DFT results

HSEsol run on stannite-type Cu₂CdSiTe₄ finished: cell volume per atom = 27.2 Å^3/atom
DFT (LDA) run on F6 Rb2 Si1 (Fm-3m) finished: cell volume per atom = 14.5 Å^3/atom
DFT-PBEsol run on Be1 S2 Zn1 (R3m), uniaxially strained by +0.5% along [0001] finished: cell volume per atom = 16.7 Å^3/atom
DFT-PBE run on xenotime YPO₄ (I4₁/amd) finished: cell volume per atom = 12.3 Å^3/atom [experiment: volume 11.94 Å³/atom (diffraction)]
DFT-PBE run on Pb5S2Se2Te (I4mm), I4mm order with 40% unlike pairs finished: cell volume per atom = 30.9 Å^3/atom
DFT-r2SCAN run on Fr1 O6 Ta1 U1 (P2/c), non-spin-polarized finished: cell volume per atom = 17.6 Å^3/atom
MACE-MPA-0 (machine-learned potential) run on AlB2-type YB₂ (P6/mmm), under 3 GPa pressure finished: cell volume per atom = 11.7 Å^3/atom [experiment: YB2 (P6/mmm) at ambient pressure: volume 11.98 Å³/atom (diffraction)]
r2SCAN+rVV10 run on C1 Na1 O3 Tl1 (C2/m) finished: cell volume per atom = 13.7 Å^3/atom
DFT-PBE run on Pb1 Te1 (P-6m2) finished: cell volume per atom = 35.8 Å^3/atom [experiment: Pb1 Te1 (Fm-3m): volume 33.61 Å³/atom (298 K, diffraction)]
DFT-PBE run on Al1 Pt2 Tm1 (Fm-3m) finished: cell volume per atom = 17.7 Å^3/atom
r2SCAN+rVV10 run on HgIn2S2 (P-6m2) finished: cell volume per atom = 28.1 Å^3/atom
DFT-r2SCAN run on Cl7 Cu1 Ni2 (P2/c) finished: cell volume per atom = 25.1 Å^3/atom
DFT-PBEsol run on rutile GeO2 (P42/mnm), started as Pnnm finished: cell volume per atom = 9.4 Å^3/atom [experiment: volume 9.22 Å³/atom (diffraction)]
DFT-PBE run on Ge1 Si1 (P-6m2) finished: cell volume per atom = 21.9 Å^3/atom
r2SCAN+U run on Mn3Si2B3O12 (Ia-3d) finished: cell volume per atom = 8.1 Å^3/atom
r2SCAN+rVV10 run on Sb1 Te3 Y3 (Pm-3m) finished: cell volume per atom = 32.8 Å^3/atom
DFT-r2SCAN run on C1 Zr3 (P6₃/mmc) finished: cell volume per atom = 18.8 Å^3/atom
SevenNet-l3i5 (machine-learned potential) run on Ag1 Cu1 In3 (P3m1) finished: cell volume per atom = 21.8 Å^3/atom
DFT-PBEsol run on Zr2RuPtAs2 (P21/m) finished: cell volume per atom = 16.5 Å^3/atom
DFT-r2SCAN run on LaOs2Si2 (I4/mmm) finished: cell volume per atom = 18.0 Å^3/atom
DFT-PBEsol run on rhombohedral perovskite KNbO₃, uniaxially strained by +0.5% along [0001] finished: cell volume per atom = 12.9 Å^3/atom [experiment: unstrained KNbO3 (P4mm): volume 12.98 Å³/atom (diffraction)]
PET-MAD-S 1.6 (machine-learned potential) run on antifluorite K₂S, under 1.5 GPa pressure finished: cell volume per atom = 31.5 Å^3/atom [experiment: K2S (Fm-3m) at ambient pressure: volume 33.65 Å³/atom (diffraction)]
DFT-PBEsol run on Ac1 Th2 (I4/mmm) finished: cell volume per atom = 33.4 Å^3/atom
DFT-PBEsol run on rock-salt ScAs (Fm-3m) finished: cell volume per atom = 19.8 Å^3/atom [experiment: volume 20.39 Å³/atom (diffraction)]